DFT results

[r²SCAN] Sc6MnSb2 (P-62m): mean Sc Bader volume = 14.4 Å3, mean Mn Bader volume = 38.5 Å3, mean Sb Bader volume = 40.4 Å3
[r²SCAN] Cu1 Ga1 Ge13 Si17 (Pm): mean Cu Bader volume = 18.4 Å3, mean Ga Bader volume = 18.9 Å3, mean Ge Bader volume = 22.8 Å3, mean Si Bader volume = 20.0 Å3
[r²SCAN] 2-MnP4 (P-1): V_zz at the Mn nucleus = -6.61 ×10²¹ V/m², EFG asymmetry parameter η at the Mn site = 0.56, magnitude of e²qQ/h at the Mn site = 52.8 MHz, highest-frequency Mn NQR line = 15.0 MHz
[HSE] RhCo3N (Pm-3m): N(E) within ~0.2 eV of E_F = 0.191 states/eV per atom, near-E_F spin polarization = -77.04 %, maximum site-projected spin moment = 2.024 Bohr magnetons
[HSE] Sr4F9 (I4/mmm): computed band gap E_g = 1.61 eV
[r2SCAN+rVV10 and r2SCAN] P4 Sr5 (Cmce): hole–LO-phonon Fröhlich coupling α_h = 1.72, polaron binding energy for holes = 51 meV, m_pol (holes) = 1.3 mₑ, mean energy of the longitudinal polar phonons = 28 meV
[HSE] As4 H10 Mg1 O16 (P-1): computed minimum direct band gap = 6.06 eV, computed band gap including spin-orbit coupling = 6.03 eV
[r²SCAN] MgRhGe4 (I4/mcm): Rh 4d partial density of states at the Fermi level per eV per Rh atom = 0.44, Ge 4s partial density of states at the Fermi level per eV per Ge atom = 0.081, Ge 4p partial density of states at the Fermi level per eV per Ge atom = 0.24
[r²SCAN] Co2 Sc2 Ta1 (Immm) (remark: metallic, and in good metals electrons carry most of the heat): Pugh's ductility index (B/G) = 2.80, longitudinal sound velocity = 4.77 km/s, sound velocity v_T (shear mode) = 2.35 km/s, average sound velocity = 2.63 km/s, Debye temperature (Θ_D) = 306 K, minimum phonon thermal conductivity = 0.80 W m⁻¹ K⁻¹
[r²SCAN] K2NaCuF6 (Fm-3m), Hg substituting for Cu, 1 in 4: computed largest spacing between adjacent energy levels near the Fermi level = 3.611 eV, computed E_gap (HOMO-LUMO) = 0.000 eV
[r2SCAN+rVV10] Hg1 I1 In1 Se1 (P3m1): shortest Hg–In distance = 2.66 Å, shortest In–Se distance = 2.66 Å, shortest Hg–I distance = 2.98 Å
[HSE] MoPt2-type VPt2: formation energy = -0.64 eV atom⁻¹; vs experimental value: formation enthalpy -0.3856 eV/atom (direct synthesis calorimetry at 1473 K)
[r2SCAN with HSE06 band edges] Bi2 Br1 O4 Tb1 (P4/mmm), Sn-on-Bi substitution: number of unpaired electrons (q = +1) = 0.00, number of unpaired electrons (q = 0) = 1, number of unpaired electrons (q = -1) = 0.00
[r2SCAN+rVV10 with HSE06 band edges] monoclinic HfO2(111)/α-Ge3N4(10-10) interface: band offset VBM(HfO2) − VBM(Ge3N4) = -1.88 eV, band offset CBM(HfO2) − CBM(Ge3N4) = -0.0343 eV
[HSE] Ca3 P4 (Fdd2): electronic dielectric constant = 8.76, refractive index = 2.96, birefringence Δn = 0.401, sub-bandgap reflectance = 0.245, α_e = 26.9 Å³ per formula unit
[r²SCAN] B6 La1 W2 (Immm): unscreened Drude plasma energy = 4.62 eV, smallest eigenvalue of the unscreened plasma frequency tensor = 4.45 eV, energy of the lowest plasmon mode = 20.26 eV, Q_LSP (−ε′/ε″) at 633 nm = 0.06, opaque-surface solar absorptance α_sol = 43 %, visible light transmittance of a 10 nm film = 29 %
[HSE06+D3] Bi1 Se3 Sn1 (R-3), under biaxial strain of -0.8% in the (0001) plane: computed band gap E_g = 0.71 eV
[r2SCAN+rVV10] K2AuCl4 (P4/mmm): Néel point = 85 K, T_MF = 140 K, θ_CW = -140 K, energy span of the magnon dispersion = 73 meV, maximum magnon velocity = 55 km/s, velocity of the slowest spin waves = 9.6 km/s
[r2SCAN+rVV10] Bi1 Se4 Sr3 (I4/mmm): interband imaginary permittivity ε″ at 3 eV = 0.98, interband imaginary permittivity ε″ at 5 eV = 4.6
[r2SCAN+rVV10] cubic Pd3Sn(100) on cubic TiC(100): work of separation W_sep = 2.81 J/m^2, d_min (film–substrate) = 2.18 Å, work function of Pd3Sn minus that of TiC = 0.367 eV
[OFR2] S3 Te1 Zr2 (Pmn21) (remark: doubtful: it includes the strain energy of another functional's geometry): formation energy = -1.51 eV atom⁻¹
[r2SCAN+rVV10 with HSE06 band edges] Fm-3m NaCl(100) on P21/c Ca3WO6(001): band offset VBM(NaCl) − VBM(Ca3WO6) = -0.901 eV, band offset CBM(NaCl) − CBM(Ca3WO6) = 1.17 eV
[r2SCAN+U] Co1 O6 Ru1 Zr1 (P312): cell volume per atom = 10.7 Å^3/atom
[r²SCAN] chalcopyrite BeSiP2: electron effective mass m* = 0.36 mₑ
[r²SCAN] C1 N1 S2 Sc4 (P-3m1): real relative permittivity (n² − k²) at 633 nm = 11, imaginary relative permittivity (2nk) at 633 nm = 7.0
[r2SCAN with HSE06 band edges] Cu2 Rb1 S4 V1 (Ama2), N-on-S substitution, 4b position, fractional coordinates 0.25, 0.3, 0.51, optimal growth conditions for forming the defect: defect formation energy E^f for a mid-gap Fermi level = 1.94 eV
[r2SCAN+rVV10 with HSE06 band edges] Ba2 S4 Ti1 (P21/m), S monovacancy, Wyckoff position 4f (-0.01, 0.01, 0.72), growth conditions most favorable for the defect (remark: further charges may be stable): defect formation energy E^f for a mid-gap Fermi level = 1.92 eV
[rSCAN] Ni1 P1 W1 (P-62m): N(E) within ~0.2 eV of E_F = 0.674 states/eV per atom
[r²SCAN] Hf2 N2 O1 (P1): hull distance = 0.0 meV/atom, E_coh per atom = 7.50 eV atom⁻¹, ρ = 10.49 g/cm³, formation energy E_f calculated with spin–orbit coupling (SOC) = -2.464 eV atom⁻¹
[WC] Co1 Ga1 Mn2 (F-43m), under biaxial strain of +1.6% in the (111) plane: net magnetization = 1.78 Bohr magnetons per atom; vs experimental value: unstrained Co1 Ga1 Mn2 (F-43m): saturation moment per atom 0.495 μB (polycrystal, 5 K, SQUID)
[r²SCAN] Mg1 N2 W1 (R3m): cell volume per atom = 9.7 Å^3/atom
[r2SCAN+rVV10 and r2SCAN] Ge1 O8 S2 (C2/c): wavenumber ν̃ of the most intense IR line = 949 cm^-1, intensity of the strongest IR band = 1184 km/mol, combined IR intensity of all vibrational modes = 5846 km/mol, max. polar LO freq. = 1424 cm^-1